DFT results

Q: What does r2SCAN+rVV10 give for AsO2 [P-1, #2] (at a temperature of 600 K)?
A: The median mean free path Λ of thermal energy carriers is 16 nm, the v_median of heat-carrying phonons is 2.4 km/s and the median heat-carrier lifetime is 6.1 ps.

Q: What does r2SCAN give for MgTeO4 [P2_1/c, #14] (at a temperature of 300 K)?
A: The frequency at which the normalised accumulated lattice thermal conductivity reaches 50% is 100 cm^-1 and the frequency at which the normalised accumulated lattice thermal conductivity reaches 90% is 215 cm^-1.

Task: estimate the r2SCAN+rVV10 result for PaAt4 [C2/m, #12].
Answer: calculated VBM–CBM gap 0.81 eV

Task: estimate the r2SCAN result for Sc5Ni2Al4 [Pbam, #55].
Answer: reflectivity at 450 nm 51 %, reflectivity at 550 nm 54 %, reflectivity at 633 nm 53 % and reflectivity at 650 nm 54 %

Task: estimate the HSE06 with spin–orbit coupling result for holes in Ru2VGa [Fm-3m].
Answer: absolute Seebeck coefficient S(T = 300 K) at doping level N = 1e+18 cm⁻³ -28 μV/K, absolute Seebeck coefficient S(T = 300 K) at doping level N = 1e+19 cm⁻³ 4 μV/K, absolute Seebeck coefficient S(T = 300 K) at doping level N = 1e+20 cm⁻³ 79 μV/K and absolute Seebeck coefficient S(T = 300 K) at doping level N = 1e+21 cm⁻³ 25 μV/K

Task: estimate the r2SCAN with HSE06 band edges result for O vacancy in KCa4(BO3)3 [Ama2] (site 4b at 0.25 0.03 0.59, in the growth that favours it most) (remark: further charges may be stable).
Answer: ΔEf(q = +2) with the Fermi energy at the VBM -5.82 eV, ΔEf(q = +1) with the Fermi energy at the VBM -2.05 eV, ΔEf(q = 0) with the Fermi energy at the VBM 1.59 eV, ΔEf(q = -1) with the Fermi energy at the VBM 7.42 eV and ΔEf(q = -2) with the Fermi energy at the VBM 13.50 eV

Q: What does r2SCAN give for Y2Mn12GaGe11 [P6mm]?
A: The ρλ along the worst axis is 90.2 ×10⁻¹⁶ Ω m² and the current spin polarisation P is -7 %.

Task: estimate the r2SCAN result for CaYIrGa [Amm2].
Answer: shortest Ir–Ga bond length 2.52 Å, shortest Y–Ir bond length 2.97 Å and shortest Ca–Ga bond length 3.04 Å

Task: estimate the r2SCAN+U result for the (110) face of Sr2TiMoO6 [C2/m, #12] (terminated by Ti over O, from the bulk band edges).
Answer: surface electron affinity (EA) 3.91 eV

Task: estimate the r2SCAN result for Ca4DyO(BO3)3 [Cm].
Answer: valence-band separation Ev1 − Ev2 0.14 eV

Task: estimate the r2SCAN with HSE06 band edges result for Ag on In's site in AgIn(SO4)2 [C2/m] (remark: further charges may be stable).
Answer: (-/2-) thermodynamic transition level above the valence band edge 2.81 eV and (-/2-) thermodynamic transition level below the conduction band edge 1.50 eV

Task: estimate the r2SCAN+rVV10 result for the (111) face of CdSb-type ZnAs.
Answer: VBM depth below vacuum 4.59 eV

Task: estimate the HSE06 result for Mg5S2Te3 [I-4m2] (+5.4% shear strain between [110] and [001]).
Answer: calculated smallest direct gap 3.031 eV

Q: What does r2SCAN+rVV10 give for Sn2Te3 [R-3m, #166]?
A: The bulk modulus B is 34 GPa.

Q: What does HSE06 give for monoclinic CuF2 [P2_1/c, #14]?
A: The magnitude of the largest Cu magnetic moment within atomic spheres is 0.82 μ_B.
When it is measured, the ordered moment is 0.75 μB (for Cu, at 1.9 K, by neutron diffraction, on a powder).

Task: estimate the r2SCAN+rVV10 result for WTaAl2 [Cmmm, #65] (in the TiTaAl2 lattice).
Answer: near-Fermi-level density of states (DOS, window half-width ≈ 0.2 eV) 0.571 states/eV per atom and average electron speed at the Fermi level 5.807 10⁵ m/s